Simulation summary

[r²SCAN+rVV10] La6BiAs3P2 in C2/m: La 5d contribution to N(EF) in states per eV per La atom = 0.050, La 4f contribution to N(EF) in states per eV per La atom = 0.009, Bi 6s contribution to N(EF) in states per eV per Bi atom = 0.00, Bi 6p contribution to N(EF) in states per eV per Bi atom = 0.11, As 4s contribution to N(EF) in states per eV per As atom = 0.00, As 4p contribution to N(EF) in states per eV per As atom = 0.031
[DFT (r2SCAN)] cerium hafnium oxide (CeHf₃O₈) in P1̄, #2, (102) face, outermost layer CeHfO₆, subsurface 2 Hf, from the bulk band edges: surface electron affinity χ = 3.77 eV
[DFT (r2SCAN)] CuNiSnS4 in Imma: DOS at EF with SOC = 0.28 per eV per atom
[SevenNet-l3i5 (machine-learned potential)] strontium copper selenide (SrCuSe₂) in Cmcm, #63, -2.4% biaxial strain parallel to (001): volume = 25.9 Å³/atom
[r²SCAN with HSE06 band edges] strontium gallium oxide (SrGa₁₂O₁₉) in P6₃/mmc, #194, Ga-site vacancy, site 2a: 0 0 0 (remark: further charges may be stable; By its imaginary polar vibration the perfect crystal would distort at 0 K, and these numbers are for the undistorted form): E_ZPL (electron capture, initial charge -2) = 2.43 eV, lattice reorganization energy λ (e⁻ capture, initial q = -2) = 1.04 eV, mean phonon energy of the q → q − 1 electron-capture transition with q = -2 = 59 meV, lower bound to the Huang-Rhys S factor for electron capture at a centre in charge state -2 = 17.5, classical energy barrier to non-radiative electron capture by the defect in charge state -2 = 0.47 eV, free-to-bound emission peak (radiative electron capture, initial q = -2) = 1.40 eV
[DFT (r2SCAN)] Ca-Rh-Pt compound CaRhPt in Imma, #74: resistivity × MFP, worst axis = 14.7 ×10⁻¹⁶ Ω m²
[r²SCAN+rVV10] silver gallium aluminum selenide (Ag₂GaAlSe₄) in I4̄, #82, (102) face, outermost layer Se, subsurface Ag₂GaAlSe₂: mean surface energy γ = 0.55 J/m^2, offset of occupied surface levels above the VB edge = 0.21 eV, mean direction-averaged surface stress (tensile positive) = 0.4 N/m
[DFT (r2SCAN)] titanium bismuth arsenide (Ti₆Bi₂As) in P6̄2m, #189: real permittivity ε′ at 633 nm = -2.7, Im(ε) at 633 nm = 17
[evGW0 from r²SCAN] Ba₂GeSb₂ in P2₁/c, #14: minimum direct band gap (evGW0) = 1.12 eV
[hybrid DFT (HSE06)] C₁₈H₁₀CuN₄O₄(012̄) slab in P1̄, #2, outermost layer H (out of OH₂), subsurface H, C, OH (out of OH₂) and NH, from the bulk band edges: surface electron affinity χ = 3.52 eV
[GW (G0W0@r²SCAN)] strontium silver fluoride (SrAg₂F₈) in I422, #97: computed energy gap = 5.47 eV
[DFT-PBEsol] Al₆PAs₅ in C222, #21, -1.5% biaxial strain parallel to (001): volume = 22.1 Å³/atom
[r²SCAN+SOC] ordered BaSe₀.₈S₀.₂ in Immm, #71, conduction electrons: thermopower at 900 K for a doping level of 1e+18 cm⁻³ = -642 uV/K, thermopower at 900 K for a doping level of 1e+19 cm⁻³ = -444 uV/K, thermopower at 900 K for a doping level of 1e+20 cm⁻³ = -251 uV/K, thermopower at 900 K for a doping level of 1e+21 cm⁻³ = -91 uV/K
[r²SCAN+rVV10] AcSI in R-3m: barycentre of the filled part of the I 5p band referenced to the valence band edge Ev = -1.35 eV
[r²SCAN+rVV10 with HSE06 band edges] rubidium sodium sulfide (RbNaS) in P4/nmm, #129, Rb interstitial, growth conditions giving the lowest defect formation energy: defect formation energy E^f for a mid-gap Fermi level = 0.75 eV
[DFT (r2SCAN)] lanthanum iron indium sulfide (La₃FeInS₇) in P6₃, #173: average phonon frequency of the La atoms = 102 cm-1, average phonon frequency of the Fe atoms = 125 cm-1, average phonon frequency of the In atoms = 131 cm-1, average phonon frequency of the S atoms = 221 cm-1
[DFT (r2SCAN)] Sc-Ni-Rh-Pt compound ScNiRhPt in Pmmm, #47: CIELAB lightness L* = 79, colour parameter a* = 1, colour coordinate b* = -4, C* value in CIELAB color space = 4
[DFT (r2SCAN)] Ba-Cu-Zn compound Ba₂CuZn in Amm2, #38: imaginary part of the interband dielectric function at 0.5 eV = 77, imaginary part of the interband dielectric function at 0.75 eV = 52, imaginary part of the interband dielectric function at 1 eV = 28, imaginary part of the interband dielectric function at 1.25 eV = 23, imaginary part of the interband dielectric function at 1.5 eV = 18, imaginary part of the interband dielectric function at 2 eV = 7.7
[DFT (r2SCAN)] manganese iron selenide (MnFe₂Se₄) in C2/m, #12: number of 3d electrons per manganese atom in filled states = 5.4, mean energy of the filled manganese 3d states measured from the Fermi level = -3.35 eV, number of 3d electrons per iron atom in filled states = 6.3, mean energy of the filled iron 3d states measured from the Fermi level = -4.11 eV, number of 4p electrons per selenium atom in filled states = 4.7, mean energy of the filled selenium 4p states measured from the Fermi level = -3.35 eV
[DFT (r2SCAN)] TaRe3Be8 in P3m1: resistivity × MFP, worst axis = 18.9 ×10⁻¹⁶ Ω m²
[DFT (r2SCAN)] rubidium actinium tungsten oxide (RbAcW₂O₈) in C2/m, #12: volume = 15.4 Å³/atom
[DFT (r2SCAN)] silver aluminum oxide (AgAl₁₁O₁₇) in Ama2, #40: average electron effective mass = 0.74 m_0
[r²SCAN+rVV10] Fm3̄m Ni(100)/Fm3̄m NaCl(100) interface: minimum interfacial distance = 2.77 Å, interfacial dipole energy = 2.12 eV
[DFT (r2SCAN)] Ti-Co-In compound Ti₆CoIn₂ in P6̄2m, #189: number of 3d electrons per titanium atom in filled states = 2.9, mean energy of the filled titanium 3d states measured from the Fermi level = -1.20 eV, number of 3d electrons per cobalt atom in filled states = 7.9, mean energy of the filled cobalt 3d states measured from the Fermi level = -2.31 eV, number of 5s electrons per indium atom in filled states = 1.2, mean energy of the filled indium 5s states measured from the Fermi level = -5.85 eV
[r²SCAN+U] copper cobalt oxide (Cu₃Co₉O₁₆) in Cm, #8: largest local moment = 2.45 μ_B, magnetisation μ0M = 0.00 T, energy gain of the FM state over the most stable alternative spin configuration = -12 meV per magnetic atom
[r²SCAN+SOC] DyCuPb in P63mc, electrons (remark: The undoped crystal's own electrons and holes change the coefficient by 10 μV/K or more up to 10²¹ per cm³ at 300 K, up to 10²¹ at 600 K and up to 10²¹ at 900 K, and the second set's often at heavier doping and lower temperature too. Those values hang on the overlap, and on giving electrons and holes the same relaxation time. r2SCAN can close a real gap. In the DFT code and without spin-orbit coupling, HSE06 gives these bands no gap): thermopower at 900 K for a doping level of 1e+18 cm⁻³ = -34 uV/K, thermopower at 900 K for a doping level of 1e+19 cm⁻³ = -34 uV/K, thermopower at 900 K for a doping level of 1e+20 cm⁻³ = -36 uV/K, thermopower at 900 K for a doping level of 1e+21 cm⁻³ = -41 uV/K
[r²SCAN+rVV10] stannite-type Cu₂ZnGeTe₄, temp. 300 K: lattice thermal conductivity along the a axis = 11 W/(m K), κph ∥ b = 11 W/(m K), lattice thermal conductivity along the c axis = 9.7 W/(m K) [expt.: thermal conductivity 3.8 W/(m K) (295 K, less the electrons' part, room-temperature lattice conductivity)]
[DFT (r2SCAN)] Ba₃(PSe₄)(PO₄) in P1̄, #2: u_rms(O) along a at 298 K = 0.118 Å, u_rms(O) along b at 298 K = 0.134 Å, u_rms of O along c at 298 K = 0.130 Å, u_rms(Se) along a at 298 K = 0.151 Å, u_rms(Se) along b at 298 K = 0.162 Å, u_rms of Se along c at 298 K = 0.140 Å
[DFT (r2SCAN)] strontium cadmium zinc oxide (SrCdZnO₃) in P2₁/m, #11: valence-band separation Ev1 − Ev2 = 0.12 eV
[r²SCAN0] spherocobaltite (CoCO₃): C33 = 168 GPa, C44 = 58.5 GPa, C66 = 83.2 GPa
[r²SCAN+U] cobalt gallium tungsten oxide (CoGaWO₆) in P4₂nm, #102: E above hull = 58 meV per atom, volumetric mass density = 7.56 g/cc
[r²SCAN+rVV10] KCu₂IBrCl in P2₁/m, #11: density of states effective mass for electrons = 0.39 m_0, conduction-band effective DOS at room temperature = 6.1e+18 cm^-3, energy separation to the next conduction band = 1.19 eV, mh* = 5.1 m_0, effective hole mass for density of states calculations = 5.7 m_0, effective density of states in the valence band at room temperature = 3.4e+20 cm^-3